Computed values

r²SCAN+rVV10 predicts that monoclinic Ta3Ni2Te4 (space group P2/m) has an average volume per atom of 22.1 A^3/atom.

G0W0 with spin-orbit coupling predicts that hexagonal Na6ZnO4 (space group P6_3mc) has a calculated band-gap energy of 4.17 eV.

r²SCAN gives monoclinic VMo2C2 (space group C2/m) a calculated density of 7.98 g/cc, a decomposition energy ΔEd (compound minus competing phases) of 30 meV per atom, a cohesive energy (E_coh) of 6.53 eV/atom and a density of states at the Fermi energy of 0.48 per eV per atom.

r²SCAN predicts that KZnSb (space group P63/mmc) has an ε∞ of 9.38.

HSE gives orthorhombic CsYMgTe3 (space group Cmcm) a calculated minimum direct energy gap of 2.52 eV.

GGA-PBEsol gives zincblende BeTe (P = 0.5 GPa) a κl,avg (300 K) of 88.81 W/(m K) and an average κL at 300 K (isotopically pure) of 182.4 W/(m K).

BLYP predicts that MAX-phase Ti2AlN (-3% isotropic strain within the (0001) plane) has an average volume per atom of 13.2 A^3/atom.

r²SCAN predicts that MgPdPt (space group Cmmm) has a net spin moment of 0.00 Bohr magnetons per atom.

r²SCAN+U gives tetragonal KV2F7 (space group I4/mmm) a calculated density of 3.72 g/cc and a decomposition energy ΔEd (compound minus competing phases) of 98 meV per atom.

GGA-PBEsol gives rhombohedral ordered MgSi0.5Ge0.5O3 (space group R3) an average volume per atom of 9.3 A^3/atom.

r²SCAN gives tetragonal CaPd2As2 (space group I4/mmm) a ρph(300 K) along the best-conducting direction (r2SCAN) of 16.42 micro-ohm cm.

rev-vdW-DF2 gives NaCd4P3 (space group R-3m) an E_f of -0.16 eV/atom.

DD-RSH-CAM with spin-orbit coupling gives CdCl2-type CdBr2 a calculated minimum direct energy gap less the fundamental gap with the dielectric-dependent range-separated hybrid DD-RSH-CAM of 0.14 eV.

HSE06, on the structure from r²SCAN, of the electrons alone, at long wavelengths predicts that tetragonal NbBO4 (space group I4_1/amd) has a birefringence Δn calculated with HSE06 of 0.005 and a n_HSE06 of 2.246.

r²SCAN predicts that trigonal TiMoRe (space group P-3m1) has a net spin moment of 0.00 Bohr magnetons per atom.

r²SCAN+rVV10 gives zincblende NaCl a maximum thickness-extensional electromechanical coupling k_t² of 12.9 %, a largest d33 over all crystal orientations of 34.6 pC/N, an e33,max of 0.34 C/m², a piezoelectric voltage coefficient g33 along the direction of its maximum of 719.8 mV m/N, a hydrostatic piezoelectric coefficient dh of 0.0 pC/N and a largest shear piezoelectric strain constant of 60.0 pC/N.

PET-OMat-S (machine-learned potential) gives rhombohedral ordered In0.4Al0.6As0.8Sb0.2 (space group R3m) a C44 of 26.55 GPa.

HSE gives hexagonal RbSb4O6Cl (space group P6/mmm) a calculated minimum direct energy gap of 3.95 eV.

GGA-PBEsol predicts that orthorhombic WB (space group Pnma) (compare: structure) has a volume V from the PBE functional revised for solids (PBEsol) of 10.29 A^3/atom and a formation energy calculated with the PBEsol functional of -0.396 eV/atom. In experiments on WB (I41/amd), the volume is 10.27 Å³/atom (diffraction). In experiments on WB (tetragonal, I41/amd), the formation enthalpy is -66.1 kJ/mol (298 K).

EAM (force field) predicts that hexagonal close-packed Re (P = 2 GPa) has an average volume per atom of 14.6 A^3/atom. Measurements on Re (P63/mmc) at ambient pressure find a volume of 14.71 Å³/atom (diffraction).

GGA-PBE gives monoclinic GeO2 (space group Cc) (remark: doubtful: it includes the strain energy of another functional's geometry) an E_f of -1.53 eV/atom. When GeO2 (phase not stated) is measured, the formation enthalpy is -580 kJ/mol (298 K).

SevenNet-0 (machine-learned potential) gives a Va(In)⁰ center (site 1 of 4) in monoclinic ordered In0.8Al0.2P (space group Cm) (30-site supercell, all Δμ = 0 relative to the elemental phases) an E_form of 2.72 eV.

HSEsol gives tetragonal BeGa2S4 (space group P-42m) an E_f of -0.93 eV/atom.

GGA-PBE predicts that antifluorite Be2B (space group Fm-3m) has a calculated density of 2.01 g/cc, a decomposition energy ΔEd (compound minus competing phases) of 56 meV per atom, a cohesive energy (E_coh) of 4.53 eV/atom and a density of states at the Fermi energy of 0.25 per eV per atom. Experiment gives Be2B (Fm-3m) a density of 1.89 g/cm³ (theoretical density).

GGA-PBE gives cubic LiLaSn2O6 (space group Fm-3m) an isotropic shear modulus μ (Hill approximation) of 80.10 GPa, a Young's modulus (Voigt–Reuss–Hill average) of 204.7 GPa, a C11 of 293.9 GPa, a C12 of 82.91 GPa and a C44 of 66.55 GPa.

GGA-PBEsol gives rocksalt LiF (P = 1.5 GPa) an average volume per atom of 7.9 A^3/atom. Experimentally, LiF (Fm-3m) at ambient pressure has a volume of 8.17 Å³/atom (diffraction).

GGA-PBE gives hexagonal SrZnOS (space group P6_3mc) a calculated density of 4.25 g/cc, a decomposition energy ΔEd (compound minus competing phases) of -43 meV per atom and a cohesive energy (E_coh) of 4.06 eV/atom.

r²SCAN predicts that B2 TiRu (space group Pm-3m) has an average volume per atom of 14.5 A^3/atom. In experiments on it, the volume is 14.47 Å³/atom (diffraction).

r²SCAN predicts that pyrite-type MgTe2 (space group Pa-3) has a calculated density of 5.22 g/cc, a decomposition energy ΔEd (compound minus competing phases) of -6 meV per atom and a cohesive energy (E_coh) of 2.80 eV/atom.

LDA gives a sheet of MoSeTe (space group R3m) (4 layers) a cleavage energy Ecl of 0.37 J/m².

r²SCAN gives BaPtZn (space group P63/mmc) an E_f of -0.74 eV/atom.

r²SCAN+rVV10 gives triclinic Cs2CrP2 (space group P-1) a max. atomic moment of 1.87 μB, a saturation magnetisation μ_0M_s of 0.00 T and a lowest energy among non-FM spin configurations, referenced to FM of -22 meV per magnetic atom.